First-principles data

| Formula | Symmetry | Method | Remark | Result | measured |
|---|---|---|---|---|---|
| cinnabar (HgS) | P3₂21 | hybrid DFT (HSE06) | - | computed minimum direct band gap 2.26 eV | band gap 2.0 eV (hexagonal, 300 K) |
| PbMgFe₂O₆ | R3 | hybrid DFT (HSE06) | - | computed minimum direct band gap 2.70 eV; computed band gap in the presence of spin-orbit coupling 2.48 eV | - |
| C₁₄H₁₉BrO₄ | P2₁ | hybrid DFT (HSE06) | - | computed minimum direct band gap 5.22 eV; computed band gap in the presence of spin-orbit coupling 5.20 eV | - |
| Mg3N2 | Ia-3 | hybrid DFT (HSE06) | - | computed minimum direct band gap 2.78 eV; crystallographic density D_x 2.75 g/cm^3; E_compound − E_competing phases -331 meV per atom | band gap 2.8 eV (anti-bixbyite), density 2.71 g/cm³ (specific gravity) |
| MnZrO₃ | R3c | r²SCAN+U | - | computed minimum direct band gap 3.65 eV | - |
| CsSrBiBr6 | P312 | hybrid DFT (HSE06) | - | computed minimum direct band gap 4.37 eV; computed band gap in the presence of spin-orbit coupling 3.24 eV; computed E_g^dir (with SOC) 3.27 eV | - |
| ordered SnSe₀.₅S₁.₅ | Pmn2₁ | r²SCAN+rVV10 | - | computed minimum direct band gap 1.24 eV; computed band gap in the presence of spin-orbit coupling 1.16 eV | - |
| V4O3F9 | P1 | hybrid DFT (HSE06) | - | computed minimum direct band gap 3.02 eV | - |
| Dy₄Ti₃SnO₁₄ | R3̄m | hybrid DFT (HSE06) | 4f levels left out | computed minimum direct band gap 4.75 eV | - |
| GeSe₂ | I4₁/a | HSE06+D3 | - | computed minimum direct band gap 2.07 eV; computed band gap in the presence of spin-orbit coupling 2.00 eV; crystallographic density D_x 4.67 g/cm^3; E_compound − E_competing phases 39 meV per atom | GeSe2 (P21/c): band gap 2.74 eV (at an unstated temperature); GeSe2 (amorphous, glass): optical gap 2.24 eV (approximate); GeSe2 (orthorhombic): density 4.345 g/cm³ |
| K₃Bi₃NpS₈ | R3̄m | hybrid DFT (HSE06) | - | computed minimum direct band gap 2.48 eV | - |
| C₁₂H₂₂O₄ | P1̄ | hybrid DFT (HSE06) | - | computed minimum direct band gap 6.86 eV; computed band gap in the presence of spin-orbit coupling 6.86 eV | - |